Calculated properties

Within SevenNet-0 (machine-learned potential), RuW2MoC4 in Pmm2 (remark: without LO-TO splitting) is found to have a highest zone-center phonon frequency of 676 cm⁻¹.

Within DFT-PBEsol, KInTe2 in I4/mcm (remark: without LO-TO splitting) is found to have a highest zone-center phonon frequency of 184 cm⁻¹.

CsLu2F7 in Cmmm was studied in DFT-r2SCAN (remark: without LO-TO splitting), where its highest zone-center phonon frequency equals 504 cm⁻¹.

In the lab, PdO (P42/mmc) shows a highest zone-centre phonon of 651 cm⁻¹ (single crystal, polarized Raman scattering). Within RPBE, tetragonal palladous oxide (remark: without LO-TO splitting) is found to have a highest zone-center phonon frequency of 544 cm⁻¹.

Within DFT-r2SCAN, L12 Pd₃La ((001) plane strained biaxially by -3.6%) (remark: without LO-TO splitting) is found to have a highest zone-center phonon frequency of 170 cm⁻¹.

Within DFT-PBEsol, NbW₂Ta in F-43m (remark: without LO-TO splitting) is found to have a highest zone-center phonon frequency of 237 cm⁻¹.

ZrHf₂S₆ in C2/m was studied in PET-OMAD-S+D3(BJ) (machine-learned potential) (remark: without LO-TO splitting), where its highest zone-center phonon frequency equals 336 cm⁻¹.

YCuAsI in P-3m1 was studied in DFT-r2SCAN (remark: without LO-TO splitting), where its highest zone-center phonon frequency equals 231 cm⁻¹.

AlInNSb in P3m1 was studied in DFT-PBEsol (remark: without LO-TO splitting), where its highest zone-center phonon frequency equals 657 cm⁻¹.

ZnBr₂O₄ in I-42d was studied in DFT-r2SCAN (remark: without LO-TO splitting), where its highest zone-center phonon frequency equals 740 cm⁻¹.

hcp yttrium in P6₃/mmc was studied in DFT-r2SCAN (remark: without LO-TO splitting), where its highest zone-center phonon frequency equals 158 cm⁻¹.

Within r²SCAN+rVV10, potassium borofluoride in Cmcm (remark: without LO-TO splitting) is found to have a highest zone-center phonon frequency of 1091 cm⁻¹.

rock-salt titanium(III) nitride in Fm-3m (at a pressure of 2.5 GPa) was studied in DFT-PBEsol (remark: without LO-TO splitting), where its highest zone-center phonon frequency equals 546 cm⁻¹.

Within DFT-r2SCAN, Cd(HCO₂)₂ in Pnnm (remark: without LO-TO splitting) is found to have a highest zone-center phonon frequency of 3047 cm⁻¹.

Within DFT-r2SCAN, Al₄Pt in I4/mmm (remark: without LO-TO splitting) is found to have a highest zone-center phonon frequency of 340 cm⁻¹.

Within DFT-PBEsol, WSiC2 in P-4m2 (remark: without LO-TO splitting) is found to have a highest zone-center phonon frequency of 781 cm⁻¹.